Computed values

| Crystal | Symmetry | Case | Theory | Remark | Result | expt. |
|---|---|---|---|---|---|---|
| orthorhombic Co2AlO4 | Imma | - | hybrid DFT (HSE06) | - | largest sphere-integrated Co moment magnitude 2.49 μ_B | - |
| tetragonal Zr4Ag | I4/mmm | - | DFT-PBEsol | - | ΔHf -0.07 eV per atom | - |
| Sr2Co2Ge2C | C2/m | - | DFT (r2SCAN) | - | ΔHf -0.32 eV per atom | - |
| triclinic C13H14N4O4 | P-1 | - | r2SCAN+rVV10 | - | E above hull 256 meV/atom; cohesive energy 4.89 eV per atom; crystal density 1.53 g/cm³ | - |
| La3Y13O24 | C2 | (21-1) surface, ending in 2 O over O, from the bulk band edges | DFT (r2SCAN) | - | CBM depth below vacuum 1.60 eV | - |
| YBiO3 | R3c | - | hybrid DFT (HSE06) | - | calculated Eg (direct) 4.52 eV | YBiO3 (defective fluorite-type cubic, Fm-3m): smallest direct gap = 3.6 eV (film, spectroscopic ellipsometry and optical transmission) |
| Ga5P2AsSb2 | I-4m2 | on the lattice of In5P2AsSb2 | DFT (r2SCAN) | - | average nearest-neighbor distance ⟨dNN⟩ 2.667 Å; ⟨dNN⟩ (Ga site, 4-fold coordination) 2.689 Å | - |
| monoclinic Rb3KAg2P2 | Pm | Ag-site Cd, 1-in-8 replacement | hybrid DFT (HSE06) | - | calculated widest DOS gap near the Fermi level EF 1.502 eV; calculated occupied-unoccupied gap 0.000 eV | - |
| orthorhombic Ca6Au5Sb | Immm | - | DFT (r2SCAN) | - | cell volume per atom 24.4 Å3/atom | - |
| orthorhombic AgCoCl3 | Cmc2_1 | 2D sheet, 2 monolayers | rVV10 | not the ground state | cleavage energy Ecl 0.28 J/m2 | - |
| hexagonal LaCu2Zn | P6_3/mmc | - | DFT (r2SCAN) | - | bulk modulus 76 GPa | - |
| monoclinic CsBa2PuO6 | P2_1/c | - | DFT (r2SCAN) | - | E above hull 0.0 meV/atom; cohesive energy 5.22 eV per atom; crystal density 6.33 g/cm³; ΔEf with SOC -2.785 eV per atom | - |
| (11-20)-oriented rhombohedral MgSc2MnO6 surface | R-3 | 10.5 Å thin film | hybrid DFT (HSE06) | - | magnetic moment per atom 0.30 μ_B/atom | - |
| cubic Yb3PbC | Pm-3m | - | DFT (r2SCAN) | doubtful: two programs disagree under PBEsol | DOS near EF (about ±0.2 eV) 1.402 states/eV per atom | - |
| monoclinic Na3La2CeS6 | C2/m | - | r2SCAN+rVV10 | - | site-projected magnetic moment of Ce 0.99 μ_B | - |
| dehydrated dioptase (copper metasilicate) | - | at a temperature of 600 K | DFT (r2SCAN) | - | median free path ℓ of the phonons that carry heat 31 nm; median group velocity vg of the heat carriers 3.2 km s⁻¹; thermal-conductivity-weighted median phonon lifetime 9.0 ps | - |